DFT results

At the r2SCAN level, Sc₅IrIn₄ in P4/mmm shows a V/N of 21.2 Å³/atom.
According to PET-OMAD-S (machine-learned potential), YLu₅WO₁₂ in P1 has a V/N of 13.0 Å³/atom.
According to HSE06, Ag₂HgGeTe₂Se₂ in C2 has a V/N of 29.4 Å³/atom.
According to PET-MAD-S 1.6 (machine-learned potential), Lu₃Sb₂Te in P6₃/mmc has a V/N of 27.6 Å³/atom.
At the PET-MAD-S 1.6+D3(BJ) (machine-learned potential) level, ZrS3 in P21/m shows a V/N of 20.8 Å³/atom.
At the r2SCAN level, MgCd2S3 in P-3m1 (-0.5% biaxial strain in the (0001) plane) shows a V/N of 19.3 Å³/atom.
At the PET-OMat-S (machine-learned potential) level, Ta₂NbCo₆Cu₃ in Immm shows a V/N of 12.5 Å³/atom.
At the r2SCAN level, Sc₂MgC in P6₃/mmc shows a V/N of 19.4 Å³/atom.
According to Stillinger-Weber (force field), Cd3Hg2ZnTe6 in P3m1 has a V/N of 32.8 Å³/atom.
At the SevenNet-0 (machine-learned potential) level, B19 WIr shows a V/N of 15.2 Å³/atom. When WIr (Pmma) is measured, the volume is 14.78 Å³/atom (diffraction).
At the r²SCAN+rVV10 level, Pd(AsF₆)Cl in P1 shows a V/N of 13.9 Å³/atom.
According to PBEsol, Ga4BP5 in I-4 has a V/N of 18.0 Å³/atom.
At the MACE-MPA-0 (machine-learned potential) level, hcp ruthenium in P6₃/mmc (uniaxial [0001] strain of +1.5%) shows a V/N of 14.0 Å³/atom. As measured, unstrained Ru (P63/mmc) has a volume of 13.57 Å³/atom (diffraction).
At the r2SCAN level, LaRhPt₄ in Cmmm shows a V/N of 18.4 Å³/atom.
At the r²SCAN+rVV10 level, LaCu₃O₂(CO₃) in Pcca shows a V/N of 13.3 Å³/atom.
According to r2SCAN, Sc7Ge3S4 in I4/mmm has a V/N of 19.2 Å³/atom.